Computed values

crystal  symmetry  case  method  remark  result  experimental value
hexagonal Cl$_{9}$Cs$_{3}$Nb$_{2}$  P6$_{3}$/mmc  -  r2SCAN+rVV10 shifted to the HSE06 gap  -  computed excess of the optical onset over the energy gap 0.04 eV; E$_{onset}$ (direct absorption, α = 10/μm) 1.42 eV; linear absorption coefficient (direct transitions, 589 nm) 0.24 per μm; η$_{max}$ of an ideal 0.5 μm thick solar cell (direct transitions only) 21.4 %  -
Rb2NaMnBr6  Fm-3m  -  r2SCAN+U+rVV10  -  EFG V$_{zz}$ (Rb) 0.00 ×10²¹ V/m²; EFG V$_{zz}$ (Na) 0.00 ×10²¹ V/m²; EFG V$_{zz}$ (Mn) 0.00 ×10²¹ V/m²; EFG V$_{zz}$ (Br) 27.1 ×10²¹ V/m²; EFG asymmetry (Br) 0.00; magnitude of e²qQ/h at the Br site 202 MHz  -
chalcopyrite lithium gallium ditelluride  I$\bar{4}$2d  start: r²SCAN  GW (G₀W₀@r2SCAN)  -  computed energy gap 2.95 eV  band gap 2.41 eV
amorphous Ge$_{0.26}$Te$_{0.34}$Se$_{0.4}$  -  -  r2SCAN+rVV10  a learned potential made the glass; its conductivities tend to be high  minimum thermal conductivity at 300 K (Cahill-Pohl model) 0.25 W/mK; κ$_{min}$ (Cahill-Pohl, high-T limit) 0.25 W/mK; longitudinal sound velocity 2.19 km s⁻¹; shear sound velocity 1.19 km s⁻¹  -